r²SCAN gives NaSH·H2O [Cc] a magnetic moment per atom of 0.0 μ_B/atom. PET-OMat-S (machine-learned potential) gives CuFeSe2 [P3m1, No. 156] (ε_biax = +0.75% in the (0001) plane) a volume of 22 Å^3/atom. In experiments on unstrained CuFeSe2 (P-42c), the volume is 21.12 Å³/atom (diffraction).